Calculated properties

ordered Mg0.75Zn0.25O [C2/m, #12], +0.8% biaxial strain in the (010) plane by PBEsol => cell volume per atom 9.6 Å³ per atom
CeIn3 [Pm-3m] by PBEsol => cell volume per atom 24.7 Å³ per atom [expt.: volume 25.80 Å³/atom (diffraction)]
ZrPdSi [Pnma], +1.5% biaxial strain in the (001) plane by PBEsol => cell volume per atom 16.4 Å³ per atom
Co4Ga3Al [R-3m], at 4.5 GPa by HSE06 => cell volume per atom 11.1 Å³ per atom
zinc-blende beryllium polonide by r2SCAN+rVV10 => cell volume per atom 25.0 Å³ per atom
Na2HfBrI5 [I4mm, #107] by r²SCAN => cell volume per atom 45.7 Å³ per atom
Ti8Ni [I4/mmm, #139], at 12 GPa by SOGGA11 => cell volume per atom 15.7 Å³ per atom
alpha-chromium(III) oxide by r2SCAN+U => cell volume per atom 9.7 Å³ per atom [expt.: volume 9.65 Å³/atom (diffraction)]
cubic molybdenum monocarbide [Fm-3m, #225] by r²SCAN => cell volume per atom 10.4 Å³ per atom
ordered Mg0.2Cd0.8S [R3m, #160], -1.2% biaxial strain in the (11-20) plane by PBEsol => cell volume per atom 24.0 Å³ per atom
ordered MgAs0.5P3.5 [P1, #1], -2% biaxial strain in the (001) plane by r2SCAN+D3(BJ) => cell volume per atom 19.2 Å³ per atom
AGGS [I-4, #82] by r²SCAN => cell volume per atom 22.7 Å³ per atom
TaGe [Immm, #71] by PBEsol => cell volume per atom 17.1 Å³ per atom
Ca4BiI5 [C2/m, #12] by r2SCAN+rVV10 => cell volume per atom 38.3 Å³ per atom
YN [P63/mmc] by r²SCAN => cell volume per atom 17.1 Å³ per atom [expt.: YN (Fm-3m): volume 14.50 Å³/atom (diffraction)]
Ga0.031B0.969P [F-43m, #216], random solid solution by r²SCAN => cell volume per atom 11.9 Å³ per atom
Ba2FePbO6 [Fm-3m, #225] by PBEsol (remark: not the ground state) => cell volume per atom 13.7 Å³ per atom
Mn2CoPt [P4/mmm, #123] by r²SCAN => cell volume per atom 13.5 Å³ per atom
YMg2Rh [Cmcm] by r²SCAN => cell volume per atom 21.4 Å³ per atom
Tl2AgUSe4 [P2/m, #10] by r2SCAN+rVV10 => cell volume per atom 27.0 Å³ per atom
γ-magnesium orthogermanate by r2SCAN+U => cell volume per atom 10.0 Å³ per atom [expt.: volume 10.01 Å³/atom (diffraction)]
HgMg5S3Se3 [P3m1] by HSE06 => cell volume per atom 25.0 Å³ per atom
MgMn6Si6 [P6/mmm, #191] by r²SCAN => cell volume per atom 13.1 Å³ per atom
Y3InAlN5 [R3m, #160] by LDA => cell volume per atom 12.5 Å³ per atom